Computed values

crystal  symmetry  case  method  remark  result  experiment
YScIn$_2$N$_4$  C2/m  -1.2% (001) biaxial strain  GGA-PBEsol  -  lowest zone-center optical phonon frequency (negative if imaginary) 119.0 cm⁻¹; average ε$_∞$ 8.973; long-wavelength index of refraction (isotropic average) 2.995  -
non-crystalline O$_{45.45}$Hf$_{18.18}$Si$_{18.18}$N$_{18.18}$  -  Ni incorporated on the Si site (NiSi), site-averaged  r²SCAN  the same calculation in HSE06 failed its lab check in oxides; a learned potential made the glass  (+1/0) thermodynamic transition level above the valence band edge 0.51 eV; acceptor ionization energy (0/−1) 0.62 eV; (−1/−2) thermodynamic transition level above the valence band edge 1.40 eV; (−2/−3) thermodynamic transition level above the valence band edge 3.02 eV; (+1/−1) thermodynamic transition level above the valence band edge 0.57 eV  -
SrO$_2$  Cmcm  -  GGA-PBEsol  without LO-TO splitting  highest-frequency Γ mode without LO–TO splitting 900 cm⁻¹  SrO2 (I4/mmm): highest zone-centre phonon 865 cm⁻¹ (powder, Raman)
V15Al  Pm-3m  -  r²SCAN  -  DOS(E$_F$) 1.01 per eV per atom  -
MnN  I4/mmm  -  GGA-PBEsol  -  magnetic moment 0.00 μB/atom  -
BaZn2P2  I4/mmm  electrons  HSE06 + spin-orbit coupling  -  peak relaxation-time-normalized power factor at 300 K 3.2 ×10¹⁰ W/(m K² s); peak relaxation-time-normalized power factor at 600 K 8.7 ×10¹⁰ W/(m K² s); peak relaxation-time-normalized power factor at 900 K 16 ×10¹⁰ W/(m K² s)  -
non-crystalline O$_{60}$Sr$_{20}$Ti$_{20}$  -  In incorporated on the Ti site (InTi), site-averaged  HSE  this method missed its lab check; a learned potential made the glass  vertical transition level (0 → -1) relative to the valence band maximum 2.60 eV; vertical CTL (0 → -1) depth from the CBM 2.25 eV; vertical transition level (-3 → -2) relative to the valence band maximum 2.09 eV; vertical CTL (-3 → -2) depth from the CBM 2.75 eV  -
HoVO$_4$  I4$_1$/amd  -  PBE+D3  -  bulk modulus B$_0$ 139 GPa  bulk modulus 143 GPa (powder, high-pressure X-ray diffraction in argon)